Simulation summary

formula; space group; functional; remark; result
NaNi2CoF8; Cmmm, no. 65; r²SCAN+U; -; "energy above hull (E_hull) 33 meV/atom; mass per unit volume 4.18 g/cm3"
K2BaSiTe4; I-42m, no. 121; r²SCAN+rVV10; -; "energy above hull (E_hull) 23 meV/atom; E_coh per atom 3.46 eV atom⁻¹; mass per unit volume 4.37 g/cm3; formation enthalpy with spin-orbit coupling -1.094 eV atom⁻¹"
Ce6B2C3Br3; P2/m, no. 10; r2SCAN meta-GGA; One compound that might be among its lowest competing phases, Ce3C2Br3 (from the Materials Project, space group C222_1, with 64 atoms in its primitive cell), went uncalculated, so the energy above the hull may be too low; energy above hull (E_hull) 0.0 meV/atom
Dy4Zr3O12; P-1, no. 2; r2SCAN meta-GGA; 4f levels left out; "energy above hull (E_hull) 0.0 meV/atom; mass per unit volume 7.38 g/cm3"